Simulation summary

compound, symmetry, system, theory, remark, result, measured
zinc-blende mercuric selenide, -, P = 2 GPa, GGA-PBEsol, without LO-TO splitting, top optical phonon 136 cm-1, "HgSe (F-43m) at ambient pressure: highest zone-centre phonon = 133 cm⁻¹ (90 K, Raman scattering)"
AgCrS2, R3m, -, r²SCAN, -, energy of formation -0.73 eV/atom, -
Rb4LiBiSe, No. 160, -, HSE06, -, energy of formation -0.71 eV/atom, -
cesium hexachloroniobate(V), No. 216, -, r2SCAN+rVV10, -, volume 32.3 Å³/atom, -
Mg2CdZnO4, No. 123, (001) in-plane biaxial strain of +3%, LDA, without LO-TO splitting, top optical phonon 649 cm-1, -
LaTi2PtAl5, I4mm, -, r²SCAN, -, density 5.67 g/cm³; energy above competing phases 38 meV/atom; cohesive energy 4.78 eV/atom; states at Fermi level 0.49 per eV per atom, -
GaAlAs2, No. 156, -, LDA, -, calculated smallest direct gap 0.837 eV, -
ZrIrBe, Pnma, "wavelength: 450, thickness: 10", GGA-PBEsol, -, least plasma energy over polarisations 3.22 eV; reflectance at 450 nm 52 %; plasmonic quality −ε1/ε2 at 450 nm 0.00; lightness L* 78; redness a* 1; yellowness b* 2, -
Li2FeO4, No. 122, -, r2SCAN+U, -, net moment 0.00 μB/atom, -
"GaAs, doped with 10^17.8 cm⁻³ Be, grown at 850 °C with anion share 0.58", -, -, r2SCAN, -, log10 of the holes per cm³ 17.75; acceptor level 0.0202 eV; log10 of the solubility per cm³ 20.75; supersaturation -1.36 eV, -
beta-magnesium diphosphate, -, -, r²SCAN, -, mean electron mass 0.48 m_e, -
Cs2HgCrCl6, I4/mmm, -, r2SCAN+U+rVV10, -, largest atomic moment 3.36 μB; magnetisation 0.00 T; lead of parallel spins over the best other order -3 meV per magnetic atom, -